Simulation summary

rVV10 gives monoclinic Si2TeS3 (space group Cm, No. 8) a highest zone-centre vibration of the computed cell of 551.0 cm⁻¹.
r²SCAN predicts that cubic Mg4Ir7Sb6 (space group Im-3m, No. 229) has a volume of 18 Å³/atom.
r²SCAN+rVV10 with HSE06 band edges gives Sb on Te's site in CsAg5Te3 (space group P42/mnm) (site 8i at 0.18 0.61 0) a transition level above valence band (0/-1) of 0.02 eV and a transition level below conduction band (0/-1) of 0.50 eV.
r²SCAN predicts that monoclinic NiCl2 (space group P21/c, No. 14) has a computed band gap of 0.4 eV. Experimentally, NiCl2 (R-3m) has a band gap of 4.7 eV (single crystal, 100 K, photoconductivity).